{"compound": "orthorhombic Rb2La2ZnTe5", "space_group": "Cmcm, #63", "method": "PET-MAD, harmonic (on a structure that the potential relaxed and DFT didn't)", "ratio of the lowest phonon gap's upper edge to its lower (1 if there is no gap) by a learned potential": 1.09, "zero-point energy by a learned potential [meV per atom]": 16.4, "vibrational entropy at 298 K by a learned potential [J/(mol K)]": 492, "harmonic heat capacity at 298 K by a learned potential [J/(mol K)]": 245}
{"compound": "rhombohedral zirconium vanadate (ZrV2O7)", "space_group": "R-3, #148", "method": "r2SCAN, harmonic", "ratio of the lowest phonon gap's upper edge to its lower (1 if there is no gap) by r2SCAN": 1.14, "zero-point energy by r2SCAN [meV per atom]": 72.6, "vibrational entropy at 298 K by r2SCAN [J/(mol K)]": 215}
{"compound": "B1 barium sulfide (BaS)", "system": "at 1 GPa", "measured": "BaS (Fm-3m) at ambient pressure: heat capacity = 49.4 J/(mol K) (298.15 K), standard entropy = 18.7 cal/(mol K) (298.15 K, low-temperature calorimetry), refractive index = 2.155 (at 589 nm); BaS (cubic, Fm-3m) at ambient pressure: linear thermal expansion coefficient = 12 10⁻⁶/K (298 to 1273 K); BaS (rock-salt, Fm-3m) at ambient pressure: electronic permittivity = 4.5", "method": "DFT-LDA", "mean electronic relative permittivity": 5.216, "mean linear thermal expansion coefficient at 300 K [10⁻⁶/K]": 10.36, "mean Grüneisen parameter at 300 K": 1.324, "heat capacity at constant pressure at 300 K [J/(mol K)]": 48.42, "entropy at 298.15 K [J/(mol K)]": 76.04, "long-wavelength refractive index (mean over directions)": 2.284}
{"compound": "ilmenite potassium metaantimonate (KSbO3)", "method": "PET-OMAD-S (machine-learned potential)", "lowest optical phonon at the zone centre (negative if imaginary) [cm⁻¹]": 128.5, "mean linear thermal expansion coefficient at 300 K [10⁻⁶/K]": 14.72, "mean Grüneisen parameter at 300 K": 1.319, "heat capacity at constant pressure at 300 K [J/(mol K)]": 100.25, "entropy at 298.15 K [J/(mol K)]": 109.85}